ordered Mg₂.₅Zn₀.₅Ag₂ (space group P4/mmm, #123), (110) face, 9.4 Å thin film; PET-OMat-S (machine-learned potential); surface formation energy: 0.76 J/m^2
VPd (space group Pmma, #51), +0.75% axial strain in the [100] direction; DFT (PBEsol); volume: 13.7 Å3/atom
BaAuSF (space group Cmme, #67), F_S defect, at the chemical potential limit most favorable to the defect; r²SCAN with HSE06 band edges; E_f(q = +1, EF = E_VBM): 1.99 eV; E_f(q = 0, EF = E_VBM): 2.36 eV; E_f(q = -1, EF = E_VBM): 2.85 eV; E_f(q = -2, EF = E_VBM): 5.06 eV; E_f(q = -3, EF = E_VBM): 6.85 eV
LiSrRhF₆ (space group P312, #149); DFT (PBEsol); static k value: 6.5
Pd₃C (space group R-3c, #167); r2SCAN meta-GGA; volume: 13.2 Å3/atom
Tl₆SeI₄ (thallium selenide iodide) (space group P4/mnc, #128); r²SCAN+rVV10; shortest Tl–Se distance: 2.97 Å; shortest Tl–I distance: 3.46 Å
Ba₃SrPt₃ (space group R-3, #148); r2SCAN meta-GGA; size of the Sr NMR quadrupolar coupling CQ: 47.1 MHz; highest NQR transition frequency for Sr: 7.85 MHz
In₂AlN₃ (space group Cmc2₁, #36); HSE06 hybrid DFT; computed energy band gap: 2.06 eV
amorphous Al–Si–Hf–O (22.2 at.% Al, 9.6 at.% Si, 5.2 at.% Hf and 63 at.% O); r²SCAN+rVV10 (remark: a learned potential made the glass); density: 4.014 g/cc; modulus of elasticity in tension: 123.433 GPa; average cation coordination: 4.668; average nearest-neighbor bond length: 1.828 Å; energy of formation ΔEf: -3.198 eV atom⁻¹
RbBiSeS (space group R3m); r²SCAN+rVV10; electric field gradient Vzz at Rb: -5.22 ×10²¹ V/m²; electric field gradient asymmetry η at the rubidium nucleus: 0.00; size of the Rb NMR quadrupolar coupling CQ: 16.9 MHz; highest NQR transition frequency for Rb: 8.43 MHz; electric field gradient Vzz at Bi: 1.53 ×10²¹ V/m²; electric field gradient asymmetry η at the bismuth nucleus: 0.00
Ge2Si (space group P42/ncm); r2SCAN meta-GGA; volume: 22.6 Å3/atom
CuSbAsO₆ (space group C2/c, #15); r2SCAN meta-GGA; net spin moment: 0.00 μ_B/atom
Sr₂Rh (space group Fm-3m, #225); r2SCAN meta-GGA; visible light transmittance of a 10 nm film: 36 %; avg. Im ε_inter for λ from 800 to 2500 nm: 9.7
tetragonal BiOCl (space group P4/nmm); r2SCAN meta-GGA; a: 3.894 Å; lattice parameter c: 7.581 Å [measured: a = 3.891, c = 7.369 Å (PbFCl type, 299 K)]
ScZrPt₂Sn₂ (space group R3m, #160); r2SCAN meta-GGA; mean Sc Bader volume: 11.4 Å3; mean Zr Bader volume: 14.8 Å3; mean Pt Bader volume: 27.8 Å3; mean Sn Bader volume: 24.1 Å3
Ti₃AlC₂(0001) (P6₃/mmc)/Sr₂PdO₃(001) (Immm) interface; r²SCAN+rVV10; shortest distance across the interface: 2.02 Å; interface dipole potential step ΔV: 2.02 eV
alpha-TiPt, (001) face, terminated by Pt over Ti; r2SCAN meta-GGA; mean in-plane tensile surface stress: 0.3 N/m
YSiTe₃ (space group P-31m, #162); HSE06+SOC; thermopower S (undoped, T = 600 K): -140 uV/K; thermopower S (undoped, T = 900 K): -124 uV/K
TiPt₂Se₄Te₂ (space group P-3m1, #164), +1% axial strain in the [11-20] direction; r²SCAN+D3(BJ); lowest Γ-point phonon frequency excluding acoustic modes (imaginary reported as negative): 26.43 cm-1
Zr₂Nb₂Ge₃ (space group C2/m, #12); PET-OMAD-S (machine-learned potential); volume: 18.0 Å3/atom
Ca₂Ta₂O₇(110) (Fd-3m) deposited on VFeSb(110) (F-43m); r²SCAN+rVV10 with HSE06 band edges; hole barrier from Ca₂Ta₂O₇ into VFeSb: -1.87 eV; electron barrier from VFeSb into Ca₂Ta₂O₇: 0.393 eV
SrGeO3 (space group Pm-3m); DFT (PBEsol); volume: 11.0 Å3/atom [measured: SrGeO3 (C2/c): volume 15.91 Å³/atom (293 K, diffraction)]
Sc₅Mg₂RuRh₂ (space group P4/mbm, #127); r2SCAN meta-GGA; size of the Ru NMR quadrupolar coupling CQ: 101 MHz; highest NQR transition frequency for Ru: 30.4 MHz; electric field gradient Vzz at Rh: -1.31 ×10²¹ V/m²; electric field gradient asymmetry η at the rhodium nucleus: 0.38
PdSnTe₂ (space group R-3m, #166); HSE06 hybrid DFT; lowest Γ-point phonon frequency excluding acoustic modes (imaginary reported as negative): 76.00 cm-1
Sr₂GaNbO₆ (space group I4/m, #87), V_Sr defect; r²SCAN with HSE06 band edges (remark: further charges may be stable); transition level (2+/1-) above Ev: 0.58 eV; transition level (2+/1-) below Ec: 4.38 eV; double acceptor level (1-/2-) above Ev: 0.82 eV; double acceptor level (1-/2-) below Ec: 4.14 eV
MgCdS2 (space group Pmc21); SCAN (remark: doubtful: it includes the strain energy of another functional's geometry); E_form: -1.23 eV atom⁻¹
C₁₄H₁₂N₂S₄ (space group P-1, #2); HSE06+D3(BJ); computed minimum direct band gap: 1.631 eV
CsNaThO₃ (space group P2₁/m, #11); r2SCAN meta-GGA; electron density-of-states effective mass: 0.59 m_e; conduction band effective density of states Nc at 300 K: 1.1e+19 per cm³; energy separation between the two lowest conduction bands: 0.70 eV; hole mass: 5.6 m_e; hole DOS effective mass: 6.8 m_e; effective density of states at the valence band edge at 300 K: 4.5e+20 per cm³
Cu2Au2Ag (space group C2/c), +1.5% biaxial strain in the (001) plane, other dimensions held; r2SCAN meta-GGA; computed energy band gap: 0.00 eV
AgAuSn₂Te₄ (space group P2/m, #10), 119Sn Mössbauer spectrum; r²SCAN+rVV10; site-averaged isomer shift δIS (CaSnO₃ or SnO₂ reference): 2.76 mm/s
ordered ZnSnSb₀.₅P₁.₅ (space group C2, #5), CB electrons; r²SCAN+SOC (remark: The undoped crystal's own electrons and holes change the coefficient by 10 μV/K or more up to 10¹⁸ per cm³ at 900 K, and the second set's often at heavier doping and lower temperature too. Those values hang on the gap, and on giving electrons and holes the same relaxation time. r2SCAN usually makes a gap too narrow. HSE06 gives these bands a gap of 1.00 eV); peak relaxation-time-normalized power factor at 300 K with S at least 100 μV K⁻¹ in absolute value: 3.1 ×10¹⁰ W/(m K² s); peak relaxation-time-normalized power factor at 600 K with S at least 100 μV K⁻¹ in absolute value: 30 ×10¹⁰ W/(m K² s)
RuPt₂Sn₄ (space group R-3m, #166); r2SCAN meta-GGA; 4d orbital population per Ru atom (occupied states): 7.6; occupied Ru 4d band center relative to the Fermi level: -1.80 eV; 5d orbital population per Pt atom (occupied states): 9.0; occupied Pt 5d band center relative to the Fermi level: -3.82 eV; 5s orbital population per Sn atom (occupied states): 1.4; occupied Sn 5s band center relative to the Fermi level: -7.52 eV